First-principles data

trigonal GdAg₂InO₄ in P3̄m1, trigonal by HSE06 hybrid DFT → calculated electronic band gap 1.99 eV
rhombohedral ordered Sr₀.₅Ca₀.₅S in R3̄m, rhombohedral by HSE06 hybrid DFT → calculated electronic band gap 3.38 eV
Ce4Ge5Si2 in P2/m by HSE06 hybrid DFT → calculated electronic band gap 0.00 eV
monoclinic C₁₂H₈Cl₄N₂ in C2/c, monoclinic by HSE06 hybrid DFT → calculated electronic band gap 3.70 eV
monoclinic Bi₂AlS₄I in C2/m, monoclinic, (001) biaxial strain, ε = +2% by SOGGA11-X → calculated electronic band gap 3.88 eV
triclinic Cs₂Fe₂O(PO₄)₂ in P1̄, triclinic by HSE06 hybrid DFT → calculated electronic band gap 4.34 eV
Cs3InGa8 in I-4m2 by HSE06 hybrid DFT → calculated electronic band gap 0.56 eV
scheelite-type dysprosium vanadate by r2SCAN meta-GGA (remark: 4f levels left out) → calculated electronic band gap 3.14 eV [measured: DyVO4 (I41/amd): band gap 3.65 eV (powder, diffuse reflectance)]
TlSrUCl6 in P-31c by HSE06 hybrid DFT → calculated electronic band gap 3.11 eV
MnP-type nickel germanide by HSE06 hybrid DFT → calculated electronic band gap 0.00 eV
rock-salt BaSe in Fm-3m by r2SCAN meta-GGA → calculated electronic band gap 2.39 eV [measured: band gap 3.58 eV]
Ba3LaAg4 in P4/mmm, (110) surface, 11.1 Å film by r2SCAN meta-GGA → calculated electronic band gap 0.00 eV
tetragonal Fe₂RhCu in P4/mmm, tetragonal by HSE06 hybrid DFT → calculated electronic band gap 0.00 eV
monoclinic C₄H₁₀N₂O in P2₁/c, monoclinic by HSE06 hybrid DFT → calculated electronic band gap 7.06 eV
Ir2Al3 in I4/mmm by DFT-LDA → calculated electronic band gap 0.00 eV
rhombohedral Ra₂AsBr in R3̄m, rhombohedral by HSE06 hybrid DFT → calculated electronic band gap 1.76 eV